Computed values

Zn2Ga (Fd-3m) / r2SCAN meta-GGA / electronic density of states at the Fermi level N(EF) 0.28 per eV per atom
CsSbO2 (C2/c) / r2SCAN meta-GGA / me* (DOS) 1.7 m₀ / conduction band effective density of states Nc at 300 K 5.8e+19 per cm³ / E_CB2 − E_CB1 0.77 eV / effective mass of holes 3.4 m₀ / density of states effective mass of holes 9.6 m₀ / NV (300 K) 7.5e+20 per cm³
C2H16Ga9N (P21) / r2SCAN+D3(BJ) (remark: doubtful) / reciprocal of the direction-averaged inverse hole effective mass 1.450 m₀
CdZnGeO4 (Imma), Sb-for-Zn substitution (Sb_Zn), substituted fraction x = 1/4 / r2SCAN meta-GGA / cell parameter a 5.983 Å / lattice constant b 6.258 Å / c 8.966 Å / mean dopant–neighbour distance over the 6 closest atoms 2.267 Å / change in average atomic volume 3.803 %
HfOSe (P213), (110)-oriented surface / r2SCAN meta-GGA / surface energy 0.77 J/m2
Li3Sb (Pm-3n) / vdW-DF3-opt1 / calculated minimum direct energy gap 0.519 eV [experiment: Li3Sb (Fm-3m): smallest direct gap 3.1 eV (film, optical)]
Cd4TeSe3 (Pmm2), Te-on-Cd antisite (Te_Cd), site 1a: 0 0 0 / HSE06 hybrid DFT / (2+/+) level relative to the valence band maximum 0.33 eV / (2+/+) level's depth below the conduction band minimum 0.95 eV / (+/0) level relative to the valence band maximum 0.60 eV / (+/0) level's depth below the conduction band minimum 0.68 eV
CdHgZn2Te4 (Pm), +2.4% (001) biaxial strain / GLLB-SC / reciprocal of the direction-averaged inverse hole effective mass 0.134 m₀
Mn2FeNi (Pmm2) / r2SCAN-L / V/N 10.4 Å^3/atom
Li3Ca2TaS6 (C2/m) / r2SCAN meta-GGA / me* (DOS) 1.6 m₀ / conduction band effective density of states Nc at 300 K 5.2e+19 per cm³ / E_CB2 − E_CB1 0.19 eV / effective mass of holes 0.91 m₀ / density of states effective mass of holes 2.4 m₀ / NV (300 K) 9.4e+19 per cm³
Zr2SnP (R3m) / r2SCAN meta-GGA / electronic density of states at the Fermi level N(EF) 0.46 per eV per atom
SrMg2Cu4 (I4/mcm) / r2SCAN meta-GGA / elastic stiffness constant C11 85.2 GPa / elastic stiffness constant C12 33.4 GPa / elastic stiffness constant C13 38.5 GPa / elastic stiffness constant C33 93.5 GPa / elastic stiffness constant C44 14.2 GPa / elastic stiffness constant C66 17.4 GPa
CoNiSn6 (R-3) / SevenNet-0 (machine-learned potential) / lowest zone-center optical phonon frequency (negative if imaginary) 12.35 cm⁻¹
MnCr2O8 (P-3) / r2SCAN+U+rVV10 / saturation magnetization 0.25 T
BaSm2PdO5 (P4/mbm), at T = 300 K / r2SCAN meta-GGA / median phonon MFP for thermal transport 12 nm / median group velocity of heat-carrying phonons 2.5 km s⁻¹ / median heat-carrier lifetime 5.2 ps
MnFeO(BO3) (Pnma) / r2SCAN+U / mean local plus induced spin moment per Mn atom 5 Bohr magnetons / mean local plus induced spin moment per Fe atom 5 Bohr magnetons
VZn3 (P4/mmm) / r2SCAN meta-GGA / elastic stiffness constant C11 170 GPa / elastic stiffness constant C12 44.2 GPa / elastic stiffness constant C13 87.0 GPa / elastic stiffness constant C33 175 GPa / elastic stiffness constant C44 98.9 GPa / elastic stiffness constant C66 79.4 GPa
SrCl2F4 (Fddd) / PBE0 / static εr 29.6
Y3MnGaS7 (P63) / r2SCAN and HSE06 / maximum longitudinal piezoelectric stress coefficient 1.21 C/m² / effective d33 along the optimum direction 14.9 pC/N / highest shear-mode piezoelectric charge coefficient 14.4 pC/N / unsigned hydrostatic piezo coefficient dh 7.8 pC/N / effective g33 along the optimum direction 88.9 mV m/N / maximum thickness-mode electromechanical coupling coefficient k_t² 8.7 %
LiBC2O4F2·2H2O (P21/c) / r2SCAN+rVV10 / electric field gradient Vzz at Li -0.114 ×10²¹ V/m² / EFG asymmetry (Li) 0.10 / unsigned quadrupole coupling constant (QCC) of Li 0.111 MHz / highest Li NQR frequency 0.055 MHz / electric field gradient Vzz at B 0.47 ×10²¹ V/m² / EFG asymmetry (B) 0.04
M-type HoTaO4, Ti-for-Ta substitution (Ti_Ta) / r2SCAN with HSE06 band edges (remark: 4f levels left out) / (0/-) level relative to the valence band maximum 1.11 eV / (0/-) level's depth below the conduction band minimum 4.61 eV / (-/2-) level relative to the valence band maximum 5.19 eV / (-/2-) level's depth below the conduction band minimum 0.53 eV
InGa2AlS6 (C2/c) / r2SCAN meta-GGA / average QTAIM charge of In 1.50 e / average QTAIM charge of Ga 1.36 e / average QTAIM charge of Al 2.35 e / average QTAIM charge of S -1.09 e
BaFeCo8Si4 (I4/mcm), double counting: fixed, bands: pbesol, kelvin: 600 / PBEsol+DMFT at 600 K with a fixed double counting / magnetic-ion PDOS normalized to the total DOS at the poorer DMFT gap edge (0 when the gap is absent or determined by a wide band) 0.00 %
NiSn2 (R-3m), on the lattice of AuSn2 / r2SCAN meta-GGA / lowest zone-center optical phonon frequency (negative if imaginary) 36.71 cm⁻¹
Rb2OsO2F4 (C2/m) / r2SCAN+D3(BJ)-ATM / lowest zone-center optical phonon frequency (negative if imaginary) 72.00 cm⁻¹ / direction-averaged optical dielectric constant 2.574 / direction-averaged n(0) 1.604
Mn3Pt2 (P4/mmm), -2% uniaxial strain along [100] / DFT (PBEsol) (remark: not the ground state; doubtful) / lowest zone-center optical phonon frequency (negative if imaginary) 48.93 cm⁻¹
Zn3BeS4 (R3m), p-type carriers / HSE06 + spin-orbit coupling / S (300 K, doping 1e+18 cm⁻³) 528 μV K⁻¹ / S (300 K, doping 1e+19 cm⁻³) 334 μV K⁻¹ / S (300 K, doping 1e+20 cm⁻³) 158 μV K⁻¹ / S (300 K, doping 1e+21 cm⁻³) 51 μV K⁻¹
BeTi2B2O8 (I-42m) / r2SCAN+U / V/N 8.4 Å^3/atom
CoVS3 (P21/m), neutral vanadium-on-Co antisite, 30-atom simulation cell / PBEsol+DMFT / largest persistent d-electron local moment in the paramagnet 1.793 Bohr magnetons / largest instantaneous d-shell magnetic moment 2.340 Bohr magnetons
Ge2P2Te5 (P-3m1) / r2SCAN+rVV10 / lowest zone-center optical phonon frequency (negative if imaginary) -113.8 cm⁻¹
MnIn2PuO8 (Cmmm) / HSE06 hybrid DFT / calculated energy gap 1.89 eV
Zr3Ti2Cu3 (Immm) / r2SCAN meta-GGA / net magnetic moment μ 0.06 μB per atom